Simulation summary

Q: What does r2SCAN give for TaRuSrO6 (P312, #149)?
A: The number of 4d electrons per ruthenium atom in filled states is 5.5, the Ru 4d-band center vs. VBM (occupied states) is -4.13 eV, the number of 5d electrons per tantalum atom in filled states is 2.3, the Ta 5d-band center vs. VBM (occupied states) is -4.18 eV, the number of 2p electrons per oxygen atom in filled states is 4.9 and the O 2p-band center vs. VBM (occupied states) is -2.81 eV.

Task: estimate the r2SCAN result for the (10-10) D019 Co3Mo surface (P63/mmc, #194) (2 Co termination above MoCo).
Answer: electron work function 4.69 eV

Q: What does r²SCAN+rVV10 give for AgMnI4O12 (P-1, #2)?
A: The ΔH_f is -0.60 eV atom⁻¹.

Q: What does r2SCAN give for tin-119 Mössbauer spectra of SnMg4Sb (P4/mmm, #123)?
A: The Sn isomer shift δ (vs. CaSnO3 or SnO2) is 1.71 mm/s, the ΔE_Q(Sn) is -0.09 mm/s, the EFG V_zz (Sn) is 1.09 ×10²¹ V/m² and the asymmetry parameter of the electric field gradient at Sn is 0.00.

Task: estimate the r2SCAN result for In8Mg3Ba3 (Immm, #71).
Answer: absorption cross section per particle volume (C_abs/V) for a small sphere immersed in water, 400 to 700 nm 14 μm²/μm³ and absorption cross section per particle volume (C_abs/V) for a small sphere immersed in water, 700 to 1350 nm 4.2 μm²/μm³

Q: What does HSE06 + SOC give for AlSb (P42/mnm, #136)?
A: The undoped a-axis Seebeck coefficient at 600 K is -337 μV K⁻¹, the undoped a-axis Seebeck coefficient at 900 K is -237 μV K⁻¹, the intrinsic Seebeck coefficient along the c axis at 600 K is -448 μV K⁻¹ and the intrinsic Seebeck coefficient along the c axis at 900 K is -359 μV K⁻¹.

Q: What does r2SCAN give for Sc substituting for Ti at the C49-TiSi2(021)/Si(110) interface (1.19·10¹⁴ at./cm²) (remark: the contact is strongly strained; an idealized interface; this method failed its lab check)?
A: The energy of the interstitial configuration in the interior of silicon, measured from the primary interface site is 3.87 eV, the energy relative to the main interface site for substitution of Ti in the 3rd atomic layer of C49-TiSi2 is 0.00 eV and the ΔE(X_Ti, bulk C49-TiSi2), referenced to the main interface site is 0.82 eV.

Task: estimate the r²SCAN+rVV10 result for CH3NH3AsO2·H2O (P21, #4).
Answer: EFG V_zz (N) 2.95 ×10²¹ V/m², asymmetry parameter of the electric field gradient at N 0.52, size of the N NMR quadrupolar coupling C_Q 1.46 MHz and highest N NQR frequency 1.29 MHz

Q: What does r2SCAN give for GaCuMg (Pnma, #62)?
A: The reflectivity for light of wavelength 450 nm is 67 %, the reflectivity for light of wavelength 550 nm is 65 %, the reflectivity for light of wavelength 633 nm is 68 % and the reflectivity for light of wavelength 650 nm is 69 %.

Task: estimate the HSE06 result for HoErO2CN2 (P3m1, #156) (remark: 4f levels left out).
Answer: calculated band-gap energy 5.22 eV

Q: What does r²SCAN+U+rVV10 give for MnTl2Br5 (Cm, #8)?
A: The energy above the convex hull is 93 meV/atom, the calculated density is 5.47 g/cm3 and the SOC-corrected formation energy is -0.852 eV atom⁻¹.

Q: What does HSE06 give for hexagonal Be3N2 ((0001) plane strained biaxially by +1.5%)?
A: The calculated smallest direct gap is 6.052 eV, the direction-averaged hole mass m_h (harmonic mean) is 0.740 mₑ, the ΔE vs. the undeformed cell is 5.352 meV/atom and the direction-averaged in-plane stress σ_ip (positive for tension) is 8.530 GPa.
As measured, Be3N2 (Ia-3) has a band gap of 3.8 eV (film, ellipsometry).

Q: What does r2SCAN give for Pt2Ni5Co2 (C2/m, #12)?
A: The Bader partial charge averaged over Co sites is 0.42 e, the Bader partial charge averaged over Ni sites is 0.11 e and the Bader partial charge averaged over Pt sites is -0.70 e.

Q: What does r2SCAN give for the 99Ru Mössbauer spectrum of Ru5Zn2B4 (Pbam)?
A: The site-averaged isomer shift δ_IS (rel. to Ru metal) is -0.36 mm/s.

Q: What does r²SCAN+U give for SnMnTeO6 (P321, #150)?
A: The rms vibrational amplitude of manganese in the c direction at 298 K is 0.075 Å, the Mn RMS displacement ⊥ c at 298 K is 0.078 Å, the rms vibrational amplitude of tin in the c direction at 298 K is 0.064 Å, the Sn RMS displacement ⊥ c at 298 K is 0.058 Å, the rms vibrational amplitude of tellurium in the c direction at 298 K is 0.062 Å and the Te RMS displacement ⊥ c at 298 K is 0.054 Å.

Task: estimate the r2SCAN result for CrAgTeF2 (P4/mmm, #123) (T/K = 300).
Answer: frequency at which the normalised accumulated lattice thermal conductivity reaches 50% 107 cm-1 and frequency at which the normalised accumulated lattice thermal conductivity reaches 90% 257 cm-1

Task: estimate the r2SCAN result for MoNp2Na3N6 (C2/m, #12).
Answer: energy above the convex hull 50 meV/atom, cohesive energy of the solid 4.77 eV atom⁻¹, calculated density 7.47 g/cm3 and SOC-corrected formation energy -0.944 eV atom⁻¹

Task: estimate the vdW-DF-C09 result for SnHf2 (I4/mcm, #140) (with the lattice vectors of Hf2Ge).
Answer: mean density of states in a window of roughly ±0.2 eV centred on E_F 0.334 states/eV per atom

Q: What does HSE06 give for interstitial Ni in amorphous Si3N4 (remark: this method missed its lab check in oxides; a learned potential made the glass)?
A: The standard deviation over sites of the vertical charge transition level above the VBM, charge +2 to +1 is 0.30 eV, the standard deviation over sites of the vertical charge transition level above the VBM, charge +1 to +2 is 0.29 eV and the standard deviation over sites of the vertical charge transition level above the VBM, charge 0 to +1 is 0.56 eV.

Q: What does r²SCAN+rVV10 with HSE06 band edges give for Pnma GeS(100) on P63/mmc InGaO3(0001)?
A: The VBO (film − the substrate) is 3.40 eV and the CBO (film − the substrate) is 1.79 eV.

Task: estimate the r²SCAN + SOC result for conduction-band electrons in ordered Ge0.1875Si0.8125 (P1, #1) (remark: The undoped crystal's own electrons and holes change the coefficient by 10 μV/K or more up to 10¹⁹ per cm³ at 900 K, and the second set's often at heavier doping and lower temperature too. Those values hang on the gap, and on giving electrons and holes the same relaxation time. r2SCAN usually makes a gap too narrow. HSE06 gives these bands a gap of 1.06 eV).
Answer: (PF/τ)_max (300 K) 16 ×10¹⁰ W/(m K² s), (PF/τ)_max (600 K) 40 ×10¹⁰ W/(m K² s) and (PF/τ)_max (900 K) 69 ×10¹⁰ W/(m K² s)

Q: What does r2SCAN give for RhSrSi2 (Cmcm, #63)?
A: The elastic constant C11 is 195 GPa, the elastic constant C12 is 35.7 GPa, the elastic constant C13 is 107 GPa, the elastic constant C22 is 112 GPa, the elastic constant C23 is 41.7 GPa and the elastic constant C33 is 143 GPa.

Task: estimate the HSEsol result for Ni3Co4Ag (P3m1, #156).
Answer: calculated band-gap energy 0.00 eV

Q: What does r²SCAN+U give for Bi2NiMnO6 (P21/c) (remark: without LO-TO splitting)?
A: The top zone-centre optical mode is 609 cm-1.

Q: What does r2SCAN give for Nb5V (Cmmm)?
A: The DOS at the Fermi level is 1.17 per eV per atom.

Q: What does r2SCAN give for Er3PrS6 (P21/m, #11)?
A: The ε_s is 15.4.

Q: What does r2SCAN give for Er2Fe3Si5 (P4/mnc)?
A: The compression modulus is 140 GPa.

Q: What does PBEsol give for PbSnTeSe (Pc) (2 + 2 superlattice) (remark: doubtful: the gap is so narrow that the bands may be inverted)?
A: The direction-averaged hole mass m_h (harmonic mean) is 0.322 mₑ.

Q: What does HSE06 give for Ca2CuRh3O8 (Cm)?
A: The calculated smallest direct gap is 0.83 eV.

Q: What does r2SCAN give for HoAsSe (Pnma, #62)?
A: The elastic constant C44 is 89.7 GPa, the elastic constant C55 is 43.4 GPa and the elastic constant C66 is 43.5 GPa.

Task: estimate the PBEsol result for the (1 0 0) Ga2IrLa5 surface (Pbam, #55) (film thickness 11.9 Å).
Answer: specific surface energy 0.82 J/m^2

Task: estimate the r2SCAN result for YScNiZn (F-43m).
Answer: compression modulus 85 GPa